Computed values

compound	space group	system	experiment	theory	remark	result
HfO2: monoclinic HfO2 with 1 F and 2 H added, and 1 O removed, in charge state +1, structure f687ed	-	-	-	PBEsol	-	energy from the start -1.09 eV
hexagonal Al2BN3	No. 186	-	-	DFT-PBE	-	hole mass (harmonic mean over directions) 0.873 m_e
hexagonal RuNi2MgB2	No. 180	no spin	-	DFT-r2SCAN	-	bulk modulus 209 GPa
orthorhombic iron(III) oxychloride	No. 25	-	FeOCl (Pmmn): density 3.606 g/cm³ (single crystal, X-ray density)	r2SCAN+U	-	density 3.14 g/cm³
chalcopyrite copper indium selenide	-	-	highest zone-centre phonon 212 cm⁻¹ (unpolarised far-infrared reflectivity)	PET-OMAD-S (machine-learned potential)	without LO-TO splitting	highest zone-center phonon frequency 208 cm⁻¹
CdI2-type germanium(II) iodide	No. 164	sheet, 2 layers	-	DFT (LDA)	-	cleavage energy 0.15 J/m²
orthorhombic Pb2LiF5	No. 36	-	-	DFT-HSE06	-	calculated band gap 5.78 eV
tetragonal ZrSc2Si2	No. 127	-	-	DFT-r2SCAN	-	density 4.11 g/cm³; energy above competing phases 110 meV/atom; cohesive energy 5.37 eV/atom; states at Fermi level 0.72 per eV per atom
tetragonal Zn2STe	No. 115	+3.6% biaxial strain in the (001) plane	-	DFT (LDA)	-	volume 23.4 Å³ per atom
ThRh3B	Pm-3m	-	-	DFT-r2SCAN	-	phonon-limited resistivity at 300 K along the best direction in r2SCAN 11.94 μΩ cm; ratio of the highest to the lowest resistivity by direction in r2SCAN 1; phonon-limited resistivity at 77 K by Ziman's formula in r2SCAN 1.95 μΩ cm; rise of the phonon-limited resistivity with temperature at 300 K in r2SCAN 0.377 % per K; Drude lifetime of the electrons at 300 K in r2SCAN 63.5 fs; plasma energy in r2SCAN 2.54 eV
cubic niobium-three-tin	-	-	-	rVV10	-	density of states within about 0.2 eV of the Fermi level 1.456 states/eV per atom
AlB5N6	P-6m2	-	-	PBE+D3(BJ)	-	calculated band gap 2.39 eV
tetragonal barium disulfide	No. 140	-	BaS2 (C2/c): volume 29.04 Å³/atom (diffraction)	r2SCAN+D3	-	volume 27.3 Å³ per atom
tetragonal Ta2N3	No. 115	-	-	DFT-r2SCAN	-	least plasma energy over polarisations 2.09 eV; share of sunlight that a flat surface absorbs 60 %; share of daylight that a film 20 nm thick passes 30 %
Ti2CSb2	I4/mmm	-	-	r2SCAN+rVV10, from the Fermi surface	-	mean plasma frequency 3.23 eV
trigonal lanthanum gadolinium oxide	No. 156	-	-	DFT-r2SCAN	-	density 7.46 g/cm³; cohesive energy 6.97 eV/atom